Simulation summary

hexagonal KCo(HCO2)3 (space group P6_322, no. 182) | r²SCAN+U | formation energy: -1.21 eV per atom
tetragonal CH5B9Br5Cs (space group P4/nmm, no. 129) | r²SCAN+rVV10 | theoretical band gap: 3.76 eV
orthorhombic Ca3CoN3 (space group Cmcm, no. 63) | r²SCAN | elastic constant (C11): 175 GPa | elastic constant (C12): 48.7 GPa | elastic constant (C13): 52.6 GPa | elastic constant (C22): 175 GPa | elastic constant (C23): 40.7 GPa | elastic constant (C33): 202 GPa
anduoite (RuAs2) | r²SCAN | lattice constant a: 5.435 Å | lattice constant b: 6.202 Å | lattice constant c: 3.001 Å [measured: a = 5.428, b = 6.183, c = 2.969 Å (diffraction, on the paper's own axes)]
cubic Ca3Ag8 (space group Im-3m, no. 229) | r²SCAN | plasma frequency: 3.74 eV | rms Fermi velocity: 5.60 ×10⁵ m/s | resistivity times mean free path: 20.9 ×10⁻¹⁶ Ω m²
I-42d MgGeAs2(001) on Pm-3m BaZrO3(100) | r²SCAN+rVV10 | work of separation: 1.15 J/m² | shortest distance across: 1.91 Å | interface dipole: 4.11 eV
tetragonal HfCoGa5 (space group P4/mmm, no. 123) | r²SCAN | quadrupole coupling size (Co): 3.42 MHz | highest NQR line (Co): 0.733 MHz
orthorhombic Fe3Pt3Cu2 (space group Immm, no. 71) | r²SCAN | nearest neighbours (Fe–Cu): 2.61 Å | nearest neighbours (Pt–Cu): 2.62 Å | nearest neighbours (Fe–Pt): 2.65 Å
rhombohedral TlHoSe2 (space group R-3m, no. 166), calculated at 600 K | r²SCAN+rVV10 | frequency below which heat is carried (50%): 36 cm-1 | frequency below which heat is carried (90%): 143 cm-1
Ta3Pd2 (space group I4/mmm) | r²SCAN | interband ε2 (3 eV): 21 | interband ε2 (5 eV): 13
LaRuH5 (space group P21/m) | r²SCAN | electrons per atom (filled shells, La 5d): 1.8 | band centre from the Fermi level (filled shells, La 5d): -4.43 eV | electrons per atom (filled shells, La 4f): 0.2 | band centre from the Fermi level (filled shells, La 4f): -3.18 eV | electrons per atom (filled shells, Ru 4d): 7.4 | band centre from the Fermi level (filled shells, Ru 4d): -3.42 eV
trigonal CaZn4O5 (space group P3m1, no. 156) | r²SCAN | density: 4.94 g/cm³ | energy above competing phases: 100 meV/atom | cohesive energy: 4.07 eV/atom
orthorhombic Bi11In20SbSe48 (space group F222, no. 22), treated as non-magnetic | HSEsol | theoretical band gap: 1.69 eV
CaMg2Au2In2 (space group R-3m) | r²SCAN | mean Bader charge (Ca): 1.40 e | mean Bader charge (Mg): 1.53 e | mean Bader charge (Au): -2.09 e | mean Bader charge (In): -0.14 e
triclinic Mg3ZnGa (space group P1, no. 1) | r²SCAN | nearest neighbours (Zn–Ga): 2.62 Å | nearest neighbours (Mg–Ga): 2.75 Å | nearest neighbours (Mg–Zn): 2.77 Å
tetragonal BaLa2In2O7 (space group P4_2/mnm, no. 136) | r²SCAN | mean electron effective mass: 0.43 electron masses